Simulation summary

PET-OMAD-S (machine-learned potential) predicts that cubic tin monotelluride (SnTe) (external pressure of 1.5 GPa) has a mean linear thermal expansion coefficient at 300 K of 15.23 10⁻⁶/K, a mean Grüneisen parameter at 300 K of 1.682, a heat capacity at constant pressure at 300 K of 50.24 J/(mol K) and an entropy at 298.15 K of 97.22 J/(mol K). In experiments on SnTe (Fm-3m) at ambient pressure, the linear thermal expansion coefficient is 18.6 10⁻⁶/K (313 to 673 K, high-temperature X-ray diffraction), the heat capacity is 51.5 J/(mol K) (298.15 K) and the standard entropy is 101 J/(mol K) (298 K).